Computed values

## La2Au5Ge3 in Ibam
r2SCAN results
energy of formation: -0.64 eV per atom

## Li2BeSiO4 in Pc
HSE06 results
energy of formation: -2.73 eV per atom

## NaMnFeS<sub>3</sub> (sodium manganese iron sulfide) in P2<sub>1</sub>/m, no. 11
r2SCAN results
energy of formation: -0.94 eV per atom

## AgMnPtO6 in C2/c
r2SCAN results
energy of formation: -0.81 eV per atom

## Ag<sub>2</sub>TlPBr<sub>6</sub> in R-3, no. 148
PBEsol results
energy of formation: -0.49 eV per atom

## YV<sub>0.5</sub>Mn<sub>0.5</sub>O<sub>3</sub> in Pnma, no. 62, disordered solid solution
r²SCAN+U results
energy of formation: -3.16 eV per atom

## TaWS<sub>2</sub>Se<sub>2</sub> in Pm, no. 6
rev-vdW-DF2 results
energy of formation: -0.85 eV per atom

## intermetallic MgCuGa in I4mm, no. 107
HSE06 results
remark: doubtful: it includes the strain energy of another functional's geometry
energy of formation: -0.10 eV per atom

## intermetallic LaIn<sub>5</sub>Al in P4/mmm, no. 123
r2SCAN results
energy of formation: -0.29 eV per atom

## Au<sub>4</sub>SnSb (gold tin antimonide) in C2/m, no. 12
r2SCAN results
energy of formation: 0.01 eV per atom

## TiVNb<sub>2</sub>S<sub>8</sub> (titanium vanadium niobium sulfide) in P-3m1, no. 164
r2SCAN results
remark: doubtful: it includes the strain energy of another functional's geometry
energy of formation: -1.23 eV per atom

## Pd6CuNiZn4 in I4/mmm
r²SCAN+rVV10 results
remark: doubtful: a missing or small moment may come from starting with too little spin, or none
energy of formation: -0.42 eV per atom

## WFe2Ni in I4/mmm
LDA results
remark: doubtful: it includes the strain energy of another functional's geometry
energy of formation: 0.01 eV per atom

## intermetallic Nb<sub>6</sub>PdPt in Pm-3, no. 200
OFR2 results
energy of formation: -0.30 eV per atom

## C16H14Cu2I2N4S2 in P21/c
r²SCAN+rVV10 results
energy of formation: 0.00 eV per atom

## Fe<sub>4</sub>Al<sub>3</sub>Ge (iron aluminum germanide) in P4/mmm, no. 123
r2SCAN results
energy of formation: -0.08 eV per atom

## intermetallic NiCdBi in F-43m, no. 216
r²SCAN+rVV10 results
energy of formation: 0.01 eV per atom

## Ba<sub>3</sub>Y<sub>2</sub>NpO<sub>9</sub> (barium yttrium neptunium oxide) in Immm, no. 71
r²SCAN+U results
energy of formation: -3.44 eV per atom

## RbSrCO<sub>3</sub>F in P-6m2, no. 187
SevenNet-l3i5 (machine-learned potential) results
energy of formation: -2.46 eV per atom

## AuIn<sub>3</sub>P<sub>2</sub>Te<sub>2</sub> in P-4m2, no. 115
r²SCAN+D3(BJ) results
remark: doubtful: it includes the strain energy of another functional's geometry
energy of formation: -0.29 eV per atom

## Pd4CuGaAs in P4/mmm, No. 123
r2SCAN results
energy of formation: -0.42 eV per atom

## Li4SrP3 in I4/mmm
r2SCAN results
energy of formation: -0.86 eV per atom

## Ag2GeS2Se2Zn in Fmm2, orthorhombic
r2SCAN results
energy of formation: -0.41 eV per atom

## intermetallic BaCa<sub>3</sub>Ag<sub>4</sub>Sn<sub>4</sub> in C2, no. 5
MACE-MPA-0 (machine-learned potential) results
energy of formation: -0.52 eV per atom

## ZnTi<sub>2</sub>GeS<sub>6</sub> in I4<sub>1</sub>/amd, no. 141
r²SCAN+rVV10 results
energy of formation: -1.12 eV per atom

## Ni<sub>3</sub>TeO<sub>6</sub> in R3, no. 146
r²SCAN+D3 results
energy of formation: -1.20 eV per atom
measured: formation enthalpy = -1265 kJ/mol (powder, 298 K, transpiration vapour pressure)

## InGaSe<sub>3</sub> (indium gallium selenide) in P2<sub>1</sub>/m, no. 11
optB88-vdW results
remark: doubtful: it includes the strain energy of another functional's geometry
energy of formation: -0.46 eV per atom

## La<sub>2</sub>InTe (lanthanum indium telluride) in Cmcm, no. 63
PET-OMAD-S (machine-learned potential) results
energy of formation: -0.99 eV per atom

## Ba<sub>3</sub>SrCa<sub>2</sub>O<sub>6</sub> (barium strontium calcium oxide) in P-62m, no. 189
optB88-vdW results
remark: doubtful: it includes the strain energy of another functional's geometry
energy of formation: -3.02 eV per atom

## Mg<sub>3</sub>Sb<sub>2</sub> (magnesium antimonide) in P-3m1, no. 164
OFR2 results
energy of formation: -0.43 eV per atom
measured: formation enthalpy = -71.74 kcal/mol, or -0.6222 eV/atom (α, 298 K)

## Be<sub>3</sub>SiB<sub>2</sub> in Pnma, no. 62
r2SCAN results
energy of formation: -0.03 eV per atom

## intermetallic PtHg in C2/m, no. 12
r2SCAN results
energy of formation: -0.02 eV per atom
measured: PtHg (P4/mmm): formation enthalpy = -18.4 kJ/mol (quoted)